DFT results

tetragonal Co2GaHf2InIr2 (P-4m2), ordered P-4m2 structure with 67% unlike-atom pairs
functional: PBEsol+DMFT
Sommerfeld coefficient γ: 15.912 mJ/(mol K²)

cubic BErRh3 (Pm-3m)
functional: r2SCAN meta-GGA
energy above the convex hull: 0.0 meV atom⁻¹
density of states at the Fermi level: 0.62 per eV per atom
bare electronic specific heat coefficient γ: 7.25 mJ/(mol K²)
mass density: 11.29 g cm⁻³
total magnetic moment μ_tot excluding 4f electrons: 0.48 μB per formula unit

amorphous Ti92Hf8 oxide
functional: r2SCAN+rVV10
remark: a learned potential made the glass
S_vib(300 K): 2.07 k_B per atom
energy of zero-point motion: 74.4 meV atom⁻¹

tetragonal AlIr5Sc2Si2 (P4/mbm)
functional: r2SCAN meta-GGA
energy above the convex hull: 45 meV atom⁻¹
cohesive energy: 6.67 eV per atom
density of states at the Fermi level: 0.28 per eV per atom
bare electronic specific heat coefficient γ: 6.5 mJ/(mol K²)
mass density: 12.5 g cm⁻³
DFT+SOC formation energy: -0.986 eV per atom

monoclinic BiPd8Te2 (Cm)
functional: r2SCAN meta-GGA
energy above the convex hull: 18 meV atom⁻¹
cohesive energy: 3.87 eV per atom
density of states at the Fermi level: 0.48 per eV per atom
bare electronic specific heat coefficient γ: 12.3 mJ/(mol K²)
mass density: 11.19 g cm⁻³
DFT+SOC formation energy: -0.241 eV per atom

monoclinic Cl8Cs3Ni2 (C2)
functional: r2SCAN+U+rVV10
energy above the convex hull: 131 meV atom⁻¹
density of states at the Fermi level: 0.36 per eV per atom
bare electronic specific heat coefficient γ: 10.9 mJ/(mol K²)
mass density: 3.28 g cm⁻³

PrRu4As12 (Im-3)
functional: r2SCAN meta-GGA
energy above the convex hull: 1 meV atom⁻¹
density of states at the Fermi level: 0.39 per eV per atom
bare electronic specific heat coefficient γ: 15.6 mJ/(mol K²)
mass density: 7.70 g cm⁻³
observed: Sommerfeld coefficient = 95 mJ/(mol K²) (filled skutterudite, polycrystal, specific heat)

orthorhombic C5H5BF4KNO (Pbcm)
functional: r2SCAN+rVV10
CV at 50 K: 63 J/(mol K)
CV at 100 K: 112 J/(mol K)
CV at 200 K: 173 J/(mol K)
CV at 298 K: 221 J/(mol K)
CV at 600 K: 320 J/(mol K)
CV at 1000 K: 376 J/(mol K)

glassy W70B18Nb12
functional: r2SCAN meta-GGA
remark: a learned potential made the glass
density of states at the Fermi level: 0.55 per eV per atom
bare electronic specific heat coefficient: 1.6 ×10⁻⁴ k_B/K per atom

orthorhombic Ca2P2PtRh (Pmc2_1)
functional: a learned potential, quasi-harmonic to first order, at constant pressure, without any electrons' part, on a structure that the potential relaxed and DFT didn't
constant-pressure heat capacity at 300 K from a machine-learning potential: 138.0 J/(mol K)

tetragonal AlIr4Sc5 (P4/mmm)
functional: r2SCAN meta-GGA
energy above the convex hull: 37 meV atom⁻¹
cohesive energy: 6.22 eV per atom
density of states at the Fermi level: 0.33 per eV per atom
bare electronic specific heat coefficient γ: 7.7 mJ/(mol K²)
mass density: 9.93 g cm⁻³
DFT+SOC formation energy: -0.981 eV per atom

(10-10) rhombohedral AuMg4PtRh2 surface (R-3m), slab thickness = 3.8 Å
functional: PBEsol+DMFT
Sommerfeld coefficient γ: 8.176 mJ/(mol K²)

Th2Ni17-type Gd2Ni17
functional: r2SCAN meta-GGA
energy above the convex hull: 15 meV atom⁻¹
cohesive energy: 4.74 eV per atom
density of states at the Fermi level: 1.00 per eV per atom
bare electronic specific heat coefficient γ: 44.6 mJ/(mol K²)
mass density: 9.32 g cm⁻³
observed: density = 8.796 g/cm³ (from lattice constants)

rhombohedral Fe8Hf3Mo (R3m)
functional: r2SCAN meta-GGA
energy above the convex hull: 57 meV atom⁻¹
cohesive energy: 5.31 eV per atom
density of states at the Fermi level: 0.55 per eV per atom
bare electronic specific heat coefficient γ: 15.6 mJ/(mol K²)
mass density: 10.57 g cm⁻³
DFT+SOC formation energy: -0.140 eV per atom

SrPd6Ag6 (Immm)
functional: r2SCAN meta-GGA
energy above the convex hull: 13 meV atom⁻¹
cohesive energy: 3.56 eV per atom
density of states at the Fermi level: 0.33 per eV per atom
bare electronic specific heat coefficient γ: 10.1 mJ/(mol K²)
mass density: 9.84 g cm⁻³

tetragonal LaSbY (I4/mmm)
functional: r2SCAN+rVV10
energy above the convex hull: 2 meV atom⁻¹
cohesive energy: 4.83 eV per atom
density of states at the Fermi level: 0.71 per eV per atom
bare electronic specific heat coefficient γ: 5.04 mJ/(mol K²)
mass density: 6.21 g cm⁻³
DFT+SOC formation energy: -1.041 eV per atom

cubic PtRhSi (F-43m)
functional: r2SCAN meta-GGA
energy above the convex hull: 0.0 meV atom⁻¹
cohesive energy: 6.13 eV per atom
density of states at the Fermi level: 0.31 per eV per atom
bare electronic specific heat coefficient γ: 2.19 mJ/(mol K²)
mass density: 12.2 g cm⁻³
DFT+SOC formation energy: -0.847 eV per atom

orthorhombic GaMgPd2 (Cmcm)
functional: r2SCAN meta-GGA
energy above the convex hull: 6 meV atom⁻¹
cohesive energy: 3.89 eV per atom
density of states at the Fermi level: 0.35 per eV per atom
bare electronic specific heat coefficient γ: 3.32 mJ/(mol K²)
mass density: 8.52 g cm⁻³

hexagonal SeV (P-6m2)
functional: DFT (PBEsol)
lowest Γ-point phonon frequency excluding acoustic modes (imaginary reported as negative): 303.6 cm⁻¹
mean linear thermal expansivity at 300 K: 9.489 ppm/K
α⊥c(300 K): 8.714 ppm/K
linear thermal expansivity along c at 300 K: 11.04 ppm/K
mean Gruneisen parameter ⟨γ⟩ (300 K): 1.656
heat capacity at 300 K under constant pressure: 47.02 J/(mol K)

monoclinic AsCuSe4 (C2/m), shear strain of +5.4% between the [100] and [010] directions
functional: PBEsol+DMFT
Sommerfeld coefficient γ: 7.494 mJ/(mol K²)

La2ScPd4Sn3 (P-4m2)
functional: r2SCAN meta-GGA
energy above the convex hull: 55 meV atom⁻¹
cohesive energy: 4.70 eV per atom
density of states at the Fermi level: 0.72 per eV per atom
bare electronic specific heat coefficient γ: 17.0 mJ/(mol K²)
mass density: 8.05 g cm⁻³
DFT+SOC formation energy: -0.889 eV per atom

rhombohedral AgAl2F12Na5 (R3)
functional: a learned potential, harmonic, at constant volume, without any electrons' part, on a structure that the potential relaxed and DFT didn't
harmonic heat capacity at 298 K by a learned potential: 416 J/(mol K)

tetragonal Ag3La4Rh (P4/mmm)
functional: r2SCAN meta-GGA
energy above the convex hull: 46 meV atom⁻¹
cohesive energy: 4.09 eV per atom
density of states at the Fermi level: 0.86 per eV per atom
bare electronic specific heat coefficient γ: 16.24 mJ/(mol K²)
mass density: 7.72 g cm⁻³

rhombohedral As2SiZn (R3m)
functional: r2SCAN meta-GGA
vibrational entropy at 50 K: 15.2 J/(mol K)
vibrational entropy at 100 K: 42.4 J/(mol K)
vibrational entropy at 200 K: 90.0 J/(mol K)
vibrational entropy at 298 K: 124.8 J/(mol K)
vibrational entropy at 600 K: 190.8 J/(mol K)
vibrational entropy at 1000 K: 241.2 J/(mol K)
observed: As2SiZn (I-42d): standard entropy = 133.9 J/(mol K)

hexagonal Ca5In3 (P-62m)
functional: r2SCAN meta-GGA
energy above the convex hull: 31 meV atom⁻¹
cohesive energy: 2.67 eV per atom
density of states at the Fermi level: 0.24 per eV per atom
bare electronic specific heat coefficient γ: 4.64 mJ/(mol K²)
mass density: 3.75 g cm⁻³

HfZn2 (P-62m)
functional: r2SCAN meta-GGA
energy above the convex hull: 0.0 meV atom⁻¹
cohesive energy: 3.39 eV per atom
density of states at the Fermi level: 0.17 per eV per atom
bare electronic specific heat coefficient γ: 1.20 mJ/(mol K²)
mass density: 10.49 g cm⁻³
DFT+SOC formation energy: -0.292 eV per atom
observed: HfZn2 (MgCu2 type, Fd-3m): Sommerfeld coefficient = 19.8 mJ/(mol K²) (low-temperature heat capacity)

monoclinic CoNi5 (P2/m)
functional: PBEsol+DMFT
Sommerfeld coefficient γ: 133.20 mJ/(mol K²)

rhombohedral B6Ir12La (R-3m)
functional: r2SCAN meta-GGA
energy above the convex hull: 55 meV atom⁻¹
cohesive energy: 7.00 eV per atom
density of states at the Fermi level: 0.72 per eV per atom
bare electronic specific heat coefficient γ: 32.1 mJ/(mol K²)
mass density: 16.86 g cm⁻³
DFT+SOC formation energy: -0.320 eV per atom

glaserite-type Cs3Mo2NaO8
functional: r2SCAN meta-GGA
CV at 50 K: 122 J/(mol K)
CV at 100 K: 189 J/(mol K)
CV at 200 K: 251 J/(mol K)
CV at 298 K: 283 J/(mol K)
CV at 600 K: 325 J/(mol K)
CV at 1000 K: 340 J/(mol K)
observed: heat capacity = 296.2 J/(mol K) for Cs3Mo2NaO8 (glaserite type, powder, 298 K, thermal-relaxation calorimetry)

Y10NiSb5 (Pmc21)
functional: r2SCAN+rVV10
energy above the convex hull: 7 meV atom⁻¹
cohesive energy: 4.87 eV per atom
density of states at the Fermi level: 0.57 per eV per atom
bare electronic specific heat coefficient γ: 21.4 mJ/(mol K²)
mass density: 5.93 g cm⁻³
DFT+SOC formation energy: -0.979 eV per atom

monoclinic Al23Gd4Ni6 (C2/m)
functional: r2SCAN meta-GGA
energy above the convex hull: 1 meV atom⁻¹
cohesive energy: 4.37 eV per atom
density of states at the Fermi level: 0.25 per eV per atom
bare electronic specific heat coefficient γ: 19.5 mJ/(mol K²)
mass density: 4.95 g cm⁻³

Sr2Ir4ZnGe3 (P-4m2)
functional: r2SCAN meta-GGA
energy above the convex hull: 7 meV atom⁻¹
cohesive energy: 5.15 eV per atom
density of states at the Fermi level: 0.34 per eV per atom
bare electronic specific heat coefficient γ: 8.0 mJ/(mol K²)
mass density: 10.93 g cm⁻³
DFT+SOC formation energy: -0.607 eV per atom